Calculated properties

Compound & Symmetry & Case & experiment & Theory & Remark & Mean atomic volume [Å^3/atom] \\
\hline
C$_6$H$_6$N$_2$O$_2$ & Pna2$_1$ & pressurized to 4 GPa & C6H6N2O2 (Pna21) at ambient pressure: volume = 9.22 Å³/atom (100 K, diffraction) & r²SCAN+D3(BJ)-ATM & doubtful: the cell isn't fully relaxed & 7.8 \\